Task: estimate the HSE result for monoclinic NbOCl₃·H₂O (P2₁/c).
Answer: computed minimum vertical gap between the valence and conduction bands 4.19 eV

Task: estimate the r²SCAN result for monoclinic YNaSe₂ (C2/m).
Answer: V/N 25.2 Å³ per atom

Q: What does HSE give for orthorhombic sodium metasilicate (Cmc2₁)?
A: The computed minimum vertical gap between the valence and conduction bands is 6.06 eV.

Task: estimate the GGA-PBEsol result for ScAl2Rh (P4/mmm).
Answer: V/N 15.8 Å³ per atom

Experiment gives Sr2AuN (Cmcm) a volume of 23.61 Å³/atom (diffraction).
Task: estimate the rev-vdW-DF2 result for Sr2AuN (Cmcm).
Answer: V/N 23.2 Å³ per atom

Task: estimate the GW (G0W0@PBE) result for half-Heusler ScNiBi (F-43m) (-1.6% biaxial strain in the (001) plane).
Answer: computed electronic band gap 0.45 eV

Q: What does r²SCAN give for tetragonal Sn₂Mg₂ScLi (P4̄m2)?
A: The formation enthalpy is -0.38 eV atom⁻¹.

Task: estimate the r²SCAN result for orthorhombic Mo₂BiTlO₈ (Pccm).
Answer: crystal density 6.46 g/cm^3, energy relative to competing phases 11 meV/atom and atomisation energy per atom 5.05 eV atom⁻¹